DFT results

Crystal  Symmetry  measured  Functional  Remark  Result
Tl3NdDy2Te6  C2/m  -  HSE06 hybrid DFT  4f levels left out  calculated E_g^dir 1.65 eV; calculated band gap with SOC 0.82 eV; calculated smallest direct gap including spin–orbit coupling (SOC) 1.43 eV
Sn2CrF6  C2/c  -  r²SCAN+U+rVV10  -  calculated E_g^dir 1.80 eV; calculated band gap with SOC 1.80 eV
HfRb2I2Cl4  I4/mmm  -  HSE06 hybrid DFT  -  calculated E_g^dir 4.07 eV; calculated band gap with SOC 3.76 eV; calculated smallest direct gap including spin–orbit coupling (SOC) 3.76 eV
C4H8N2NiO6  P21/c  -  HSE06 hybrid DFT  -  calculated E_g^dir 5.70 eV
Co3Ca4C5  P-1  -  r2SCAN meta-GGA  -  calculated E_g^dir 0.55 eV
CuGd2CsS4  Cmcm  -  r²SCAN+rVV10  -  calculated E_g^dir 1.22 eV
Ni7(PO4)6  C2/m  -  HSE06 hybrid DFT  -  calculated E_g^dir 0.95 eV
NpPtBa2O6  C2/m  -  HSE06 hybrid DFT  -  calculated E_g^dir 2.25 eV
Cu2BiYO2S2  P4mm  -  HSE06 hybrid DFT  -  calculated E_g^dir 1.81 eV; calculated band gap with SOC 1.47 eV; calculated smallest direct gap including spin–orbit coupling (SOC) 1.52 eV
MnMgY2O6  C2/m  -  HSE06 hybrid DFT  -  calculated E_g^dir 4.33 eV
beta-dibarium titanate  -  -  GW (G0W0 from r²SCAN)  -  calculated E_g^dir 6.52 eV; Z(VBM) 0.76; quasi-particle pole strength at the conduction band bottom 0.83; calculated band gap with SOC 6.41 eV; calculated smallest direct gap including spin–orbit coupling (SOC) 6.52 eV
Zn2SrAs2  I4/mmm  -  r2SCAN meta-GGA  -  calculated E_g^dir 0.85 eV
GaNa3H6  Cmc21  -  HSE06 hybrid DFT  -  calculated E_g^dir 3.59 eV; calculated band gap with SOC 3.52 eV
BaMgF4  Cmc21  optical gap = 9.5 eV (absorption onset from transmission and excitation spectra)  HSE06 hybrid DFT  -  calculated E_g^dir 9.33 eV
Sc2GeTe4  R-3m  -  HSE06 hybrid DFT  -  calculated E_g^dir 1.53 eV; calculated band gap with SOC 1.13 eV
FrK3S2  Pmc21  -  HSE06 hybrid DFT  -  calculated E_g^dir 3.16 eV; calculated band gap with SOC 3.05 eV; calculated smallest direct gap including spin–orbit coupling (SOC) 3.12 eV
NbNaRb2S4  P-1  -  HSE06 hybrid DFT  -  calculated E_g^dir 3.34 eV; calculated band gap with SOC 3.12 eV
orthorhombic AIS  -  band gap = 1.98 eV (300 K, polarized electroreflectance), band gap = 1.94 eV (powder, diffuse reflectance)  HSE06 hybrid DFT  -  calculated E_g^dir 1.61 eV; calculated band gap with SOC 1.59 eV
0D caesium antimony iodide  -  Cs3Sb2I9 (layered perovskite, P-3m1): band gap = 2.05 eV  HSE06 hybrid DFT  -  calculated E_g^dir 2.35 eV; calculated band gap with SOC 1.96 eV; calculated smallest direct gap including spin–orbit coupling (SOC) 2.21 eV
AgIn4GaSe8  P-42m  -  HSE06 hybrid DFT  -  calculated E_g^dir 1.38 eV; calculated band gap with SOC 1.29 eV
TcPbO3  P31c  -  HSE06 hybrid DFT  -  calculated E_g^dir 2.68 eV
WOF4  I4  -  HSE06 hybrid DFT  -  calculated E_g^dir 6.45 eV
Ca8Ru3N8  C2/m  -  r2SCAN meta-GGA  -  calculated E_g^dir 0.12 eV
BiBaLi  P63/mmc  -  HSE06 hybrid DFT  -  calculated E_g^dir 1.15 eV; calculated band gap with SOC 0.48 eV; calculated smallest direct gap including spin–orbit coupling (SOC) 0.55 eV